First-principles data

According to r2SCAN, with independent particles, CoSn2 [I4/mcm] (gap: HSE06, wavelength: 365, period: 100, width: 30, height: 150) has a film's refractive index n at 365 nm of 4.17 and a film's extinction coefficient k at 365 nm of 3.78.
According to r2SCAN, Ti2TaPb [P4/mmm] has an absorption of a small sphere in water (400 to 700 nm) of 11 μm²/μm³ and an absorption of a small sphere in water (700 to 1350 nm) of 4.4 μm²/μm³.
According to PBEsol, ordered CaSrSi0.5Ge0.5 [P-4m2] has a volume of 33.0 Å³/atom.
At the r2SCAN+rVV10 and r2SCAN level, ordered W0.75Mo0.25S2 [P-6m2] shows a strongest Raman line of 356 cm-1, a strongest Raman line percent of area of 39, a strongest Raman line efficiency of 1500 ×10⁻⁹ per cm per sr, a total Raman efficiency of 3700 ×10⁻⁹ per cm per sr and a mean electronic permittivity of 10.92.
According to r2SCAN, Ba4Au3 [C2/m] has a permittivity at 633 nm (ε1) of -7.7 and a permittivity at 633 nm (ε2) of 7.2.
At the r2SCAN level, V2NiRh3 [Cmmm] shows a mean Bader charge (V) of 1.18 e, a mean Bader charge (Ni) of -0.12 e and a mean Bader charge (Rh) of -0.75 e.
At the r2SCAN+rVV10 level, USb2O6 [C2/m] shows a volume of 14.7 Å³/atom. Measurements on USb2O6 (C2/m) find a volume of 14.96 Å³/atom (diffraction).
At the r2SCAN+rVV10 level, orthorhombic KAs(001) deposited on rhombohedral RbLaSe2(10-14) shows a work of separation of 0.401 J/m², a shortest distance across of 3.08 Å and an interface dipole of -1.13 eV.
According to HSE06, a molybdenum interstitial in Si2(CN2)N2 [Aea2] has a transition level above valence band (0/-1) of 3.69 eV, a transition level below conduction band (0/-1) of 2.10 eV, a transition level above valence band (-3/-4) of 5.53 eV and a transition level below conduction band (-3/-4) of 0.26 eV.
At the r2SCAN with HSE06 band edges level, interstitial selenium in defect chalcopyrite HgAl2Se4 (at the defect's most favorable μ limit) shows a formation energy with Fermi level in mid gap of 1.91 eV.
At the r2SCAN+D3(BJ)+SOC level, Sc4Zr [I4/m] shows a density of states within about 0.2 eV of the Fermi level of 1.345 states/eV per atom.
At the r2SCAN+rVV10 level, InReS3 [P-1] shows a volume of 21.5 Å³/atom.
At the PBEsol level, Sr4Ir4CdInSi2 [I4mm] shows a density of states within about 0.4 eV of the Fermi level of 0.413 states/eV per atom, a shear modulus (Hill average) of 35.10 GPa, a Young's modulus (Hill average) of 85.94 GPa, a highest zone-centre vibration of the computed cell of 382.2 cm⁻¹, an energy of mixing from Sr2Ir2InSi and Sr2Ir2CdSi in the P4mm structure of -0.304 meV/atom and a Poisson's ratio (Hill average) of 0.224.
According to r2SCAN, ordered PdSn0.75Si0.25 [Pm] has a mean Bader basin volume (Pd) of 18.7 Å³, a mean Bader basin volume (Sn) of 19.3 Å³ and a mean Bader basin volume (Si) of 14.3 Å³.
According to r2SCAN+U, CoTaWO6 [P42nm] has an electrons per atom (filled shells, O 2p) of 5.0 and a band centre from the valence band top (filled shells, O 2p) of -4.24 eV.
According to r2SCAN, BaSc3(BO3)4 [R32] has a mean on site force constant (Ba) of 114 N/m, a mean on site force constant (Sc) of 176 N/m, a mean on site force constant (B) of 557 N/m and a mean on site force constant (O) of 293 N/m.
At the PBEsol level, Li4TaV2Mo5N12 [P321] shows a net magnetic moment of 0.05 μB/atom.
According to r2SCAN, ordered Mg0.25Zn0.75Au [P4/mmm] has an elastic constant (C11) of 177 GPa, an elastic constant (C12) of 73.0 GPa, an elastic constant (C13) of 118 GPa, an elastic constant (C33) of 125 GPa, an elastic constant (C44) of 55.5 GPa and an elastic constant (C66) of 9.9 GPa.
At the r2SCAN+rVV10 level, Bi5Ga3Cl12 [R-3c] shows a shear modulus of 5.5 GPa, a Young's modulus of 15.1 GPa, a Poisson ratio of 0.37, a density of 4.67 g/cm³, a hydrostatic bulk modulus of 19.9 GPa and a universal anisotropy index of 1.7.
According to HISS, Co4SiGe [P4/mmm] (remark: doubtful: the cells may be in different spin or electronic states, so their differences needn't come from the stated change) has a volume of 15.1 Å³/atom.
According to r2SCAN, chalcopyrite MgSiP2 [I-42d] has a lowest optical phonon at the zone centre (negative if imaginary) of 132.5 cm⁻¹, a mean electronic relative permittivity of 7.715 and a long-wavelength refractive index (mean over directions) of 2.778. Experiment gives it an electronic permittivity of 7.423 (single crystal, in the basal plane, ellipsometry).
According to r2SCAN, Tl3V5O14 [P31m] has an electron mass (in the ab plane) of 1.5 m_e.
According to r2SCAN, CaPdAs2 [Cmcm] has a reflectance (450 nm) of 47 %, a reflectance (550 nm) of 42 %, a reflectance (633 nm) of 40 % and a reflectance (650 nm) of 39 %.
At the r2SCAN+rVV10 level, hexagonal ScTe(10-10) deposited on hexagonal Ti2AlC(0001) shows a work of separation of 1.75 J/m², a shortest distance across of 2.66 Å and a contact potential of -1.22 eV.
At the r2SCAN+U shifted to the HSE06 gap level, InV(PO4)2 [C2/m] shows a refractive index at 589 nm (along b) of 1.72, a refractive index at 589 nm (at 23° from c) of 1.77 and a refractive index at 589 nm (at 23° from a) of 1.84.
According to r2SCAN, Y2RhAu [Amm2] has a plasma frequency of 4.21 eV, a rms Fermi velocity of 5.00 ×10⁵ m/s, a resistivity times mean free path of 14.6 ×10⁻¹⁶ Ω m², a lowest plasma frequency of 3.41 eV, a highest plasma frequency of 4.70 eV and a resistivity times mean free path along best axis of 12.3 ×10⁻¹⁶ Ω m².
According to r2SCAN, Ti3Nb2Zn3 [Immm] has a log moment slope with log volume of 1.57 and a hydrostatic bulk modulus of 126 GPa.
At the DD-RSH-CAM level, an oxygen-site vacancy in Ga4TiO8 [C2/m] (Wyckoff position 4i (0.17, 0, 0.22)) (remark: further charges may be stable) shows a transition level above valence band (+2/+1) of 4.42 eV, a transition level above valence band (+1/0) of 5.04 eV and a transition level below conduction band (+1/0) of 0.82 eV.
According to r2SCAN, Sr-hardystonite (Sr2ZnSi2O7) has a volume of 13.8 Å³/atom.
At the r2SCAN level, CdAs2 [Pna21] shows a bulk modulus of 50 GPa.
At the r2SCAN level, Hf3ZrCu2 [P4mm] shows a resistivity times mean free path along worst axis of 33.6 ×10⁻¹⁶ Ω m².
At the HSE06 level, AlRuO4 [P21/c] shows a calculated least direct gap of 1.85 eV.